Calculated properties

Within r2SCAN with spin–orbit coupling, CoRh3Ir4 (C2/m) is found to have a MAE/V of 1.94 MJ/m³ and an E_MAE of 1.3 meV per magnetic atom.
Ta2VWN4 (P3m1) (-2.4% biaxial strain in the (0001) plane) was studied in DFT (r2SCAN), where its theoretical Eg equals 0.0 eV.
C2H4Cl2 (Pnma) was studied in r2SCAN+rVV10, where its distance to the convex hull equals 91 meV atom⁻¹, its cohesive energy equals 3.73 eV atom⁻¹ and its density equals 1.66 g/cc.
Within DFT (r2SCAN), SrAu6Ge (R-3m) is found to have a theoretical Eg of 0.0 eV.
Within DFT (r2SCAN), Nb6RuIn (Pm-3) is found to have a formation energy of -0.2 eV atom⁻¹.
Within DFT (r2SCAN), NdOs2B2 (Fddd) is found to have an interband imaginary permittivity ε″ at 3 eV of 13 and an interband imaginary permittivity ε″ at 5 eV of 9.2.
Within MS2, Tl2O3 (Ia-3) is found to have a volume per atom of 15 Å³/atom. In the lab, it shows a volume of 14.62 Å³/atom (diffraction).
Within DFT (r2SCAN), MgZn6Ga2 (Immm) (remark: elastically unstable) is found to have a density of 6.33 g/cc.
Within r2SCAN+rVV10, Ba6P2NS (P21/c) is found to have a plasma energy of 0.85 eV, an RMS Fermi velocity of 1.92 ×10⁵ m/s, a ρ0λ product of 138 ×10⁻¹⁶ Ω m², a minimum plasma frequency of 0.77 eV, a largest intraband plasma frequency of 0.99 eV and a ρ0λ along the best axis of 107 ×10⁻¹⁶ Ω m².
NiIrB (Fdd2) was studied in DFT (r2SCAN), where its bulk modulus B equals 235 GPa.
Mg4TiRh5 (P4/mmm) was studied in DFT (r2SCAN), where its g(EF) equals 0.40 per eV per atom.
Within r2SCAN+rVV10+SOC, ScNb2B4 (Immm) is found to have an average DOS within approximately ±0.2 eV of the Fermi level of 0.215 states/eV per atom.
Within DFT (r2SCAN), Ca3Si5 (Fdd2) is found to have an average net Bader charge per Ca atom of 1.38 e and an average net Bader charge per Si atom of -0.83 e.
Within r2SCAN+U, Bi2MnF12 (P1) is found to have a mean Bi Bader volume of 14.4 Å^3, a mean Mn Bader volume of 6.3 Å^3 and a mean F Bader volume of 13.8 Å^3.
Within optPBE-vdW, Pd6Ga6AlCd2 (R-3) is found to have a formation energy of -0.5 eV atom⁻¹.
The (101) surface plane of t-hafnium oxide was studied in r2SCAN+rVV10, where its surface formation energy equals 1.5 J/m^2.
LaMgAu4In2 (R-3m) was studied in DFT (r2SCAN), where its optical dielectric constant (real part, 633 nm) equals -11 and its imaginary dielectric function ε2(633 nm) equals 18.
TiSbPoO6 (P312) was studied in DFT (r2SCAN), where its DOS at EF with SOC equals 0.44 per eV per atom.
SrS2O7 (P-1) was studied in DFT (r2SCAN), where its volume per atom equals 19 Å³/atom.
Within DFT (r2SCAN), the (0001) surface plane of K3(CO3)F (R-3c) (a half-occupied layer of F termination above K3CO3, from the bulk band edges) is found to have an E_vac − E_CBM of 0.0 eV.
LiGeAs (R3m) was studied in DFT (LDA), where its theoretical Eg equals 0.0 eV.
CsHgBi (P63/mmc) was studied in r2SCAN+rVV10, where its formation energy equals -0.4 eV atom⁻¹.
Cu2GeTe2S (Imm2) was studied in DFT (r2SCAN), where its elastic stiffness C11 equals 98.8 GPa, its elastic stiffness C12 equals 34.5 GPa, its elastic stiffness C13 equals 57.7 GPa, its elastic stiffness C22 equals 108 GPa, its elastic stiffness C23 equals 43.1 GPa and its elastic stiffness C33 equals 75.9 GPa.
Within DFT (r2SCAN), Ni2MnIn (Fm-3m) is found to have an interband imaginary permittivity ε″ at 0.5 eV of 7.1, an interband imaginary permittivity ε″ at 0.75 eV of 8.3, an interband imaginary permittivity ε″ at 1 eV of 13, an interband imaginary permittivity ε″ at 1.25 eV of 8.0, an interband imaginary permittivity ε″ at 1.5 eV of 10 and an interband imaginary permittivity ε″ at 2 eV of 13.
Within DFT (r2SCAN), Co2Ni6Rh (C2/m) is found to have a saturation magnetisation μ_0M_s of 1.09 T and a P(EF) of -72 %.
Sc5CO5 (C2/m) was studied in DFT (r2SCAN), where its bulk modulus B equals 171 GPa.
Sc2ZrAg (P4/mmm) was studied in DFT (r2SCAN), where its interband imaginary permittivity ε″ at 3 eV equals 11 and its interband imaginary permittivity ε″ at 5 eV equals 4.2.
InAl4P4As (R3m) (+2% uniaxial strain along [1-100], other dimensions held) was studied in DFT (PBEsol), where its lowest ω_opt(Γ) (< 0 if imaginary) equals 48.59 1/cm, its average electronic part of the relative permittivity equals 9.067 and its long-wavelength index of refraction (isotropic average) equals 3.011.
Sr2NbN3 (C2/c) (+2% biaxial strain in the (001) plane, other dimensions held) was studied in DFT (PBEsol) (remark: doubtful), where its conduction-band effective mass equals 2.27 mₑ.
Within r2SCAN+rVV10, the (001) surface of Ta5Se2 (I4/mmm) (ending in Se over Ta) is found to have a surface formation energy of 0.3 J/m^2.
The Ca_i defect in brownmillerite dicalcium aluminate (in the growth that favours it most) was studied in r2SCAN with HSE06 band edges (remark: further charges may be stable), where its defect formation energy at the valence band maximum (q = +2) equals -2.75 eV and its defect formation energy at the valence band maximum (q = 0) equals 6.29 eV.
Zr2AuGa (P4/mmm) was studied in DFT (r2SCAN), where its principal EFG component Vzz at the Zr site equals 1.66 ×10²¹ V/m², its (Vxx − Vyy)/Vzz at the Zr site equals 0.00, its abs(CQ) for Zr equals 7.08 MHz, its max. NQR freq. (Zr) equals 2.12 MHz, its principal EFG component Vzz at the Ga site equals -9.32 ×10²¹ V/m² and its (Vxx − Vyy)/Vzz at the Ga site equals 0.00.